{"compound": "Li4ZnMnO6", "space_group": "C2, no. 5", "method": "r2SCAN+U", "magnitude of e²qQ/h at the Mn site [MHz]": 2.78, "highest nuclear quadrupole resonance frequency of manganese [MHz]": 0.810}
{"compound": "Ti8Pd3Ag", "space_group": "P4/mmm, no. 123", "method": "r2SCAN", "remark": "metallic, and in good metals electrons carry most of the heat", "bulk/shear modulus ratio": 2.50, "longitudinal sound velocity [km s⁻¹]": 5.62, "shear-wave speed c_s [km s⁻¹]": 2.87, "average sound speed v_avg [km s⁻¹]": 3.22, "Debye temperature (Θ_D) [K]": 378, "minimum phonon thermal conductivity [W/mK]": 0.99}
{"compound": "AmSb (americium monoantimonide)", "space_group": "Fm-3m, no. 225", "method": "r2SCAN+rVV10", "CIELAB lightness": 62, "CIELAB a*": -1, "b* coordinate in CIELAB colour space": 1, "C*": 2}
{"compound": "LaIrPt", "space_group": "Imma, no. 74", "method": "r2SCAN", "Pt 5d electron count per atom (filled states)": 8.8, "Pt 5d-band center vs. E_F (occupied states) [eV]": -3.77}
{"compound": "Ni5PtAl2", "space_group": "Pbam, no. 55", "method": "r2SCAN", "cell volume per atom [A^3/atom]": 11.7}
{"compound": "GdAlO3 (gadolinium orthoaluminate)", "space_group": "P63/mmc, no. 194", "method": "HSE06", "computed electronic band gap [eV]": 5.09, "observed": "GdAlO3 (Pnma): optical gap 7.08 eV (host exciton energy)"}
{"compound": "LaRh2Zn9", "space_group": "I41/amd, no. 141", "method": "r2SCAN", "B_0 [GPa]": 107}
{"compound": "ordered BeTe0.5S0.5", "space_group": "I-42d, no. 122", "method": "HSE06+D3", "formation enthalpy [eV/atom]": -0.77}
{"compound": "Ti2TaCo", "space_group": "I4/mmm, no. 139", "method": "PET-OMat-S (machine-learned potential)", "formation enthalpy [eV/atom]": -0.14}
{"compound": "CsNO2 (caesium nitrite)", "space_group": "Amm2, no. 38", "method": "PBEsol", "remark": "without LO-TO splitting", "highest phonon wavenumber at q = 0 (without LO–TO splitting) [cm^-1]": 1315}
{"compound": "Y2Ni3Al", "space_group": "P63/mmc", "method": "r2SCAN", "ε_2 at 3 eV excluding the intraband (Drude) term": 12, "ε_2 at 5 eV excluding the intraband (Drude) term": 6.0}
{"compound": "Ni5Rh6Pt", "space_group": "Cmmm, no. 65", "method": "r2SCAN", "average Bader charge of Ni [e]": 0.23, "average Bader charge of Rh [e]": -0.12, "average Bader charge of Pt [e]": -0.42}
{"compound": "Bi2Te3 (dibismuth tritelluride)", "space_group": "C2/m, no. 12", "method": "HSE06+SOC", "maximum hole effective mass over all directions [mₑ]": 0.33, "m*_DOS,h [mₑ]": 0.48, "valence-band effective DOS at 300 K [cm^-3]": 8.4e+18, "observed": "Bi2Te3 (R-3m): hole mass 0.21 m_e (300 K)"}
{"compound": "CrCo5", "space_group": "P4/mmm, no. 123", "method": "PBEsol", "remark": "without LO-TO splitting", "highest phonon wavenumber at q = 0 (without LO–TO splitting) [cm^-1]": 270}
{"compound": "RbPrSe2(10-14)/AgScO2(01-12) junction", "method": "r2SCAN+rVV10 with HSE06 band edges", "remark": "4f levels left out", "VBM of the film relative to the substrate [eV]": 0.97, "CBM of the film relative to the substrate [eV]": -0.04}
{"compound": "Ag2BeGeS4", "space_group": "I-4, no. 82", "system": "aluminum dopant on a germanium site, in the growth environment that most promotes this defect", "method": "r2SCAN with HSE06 band edges", "defect formation energy with E_F halfway between the VBM and CBM [eV]": 0.07}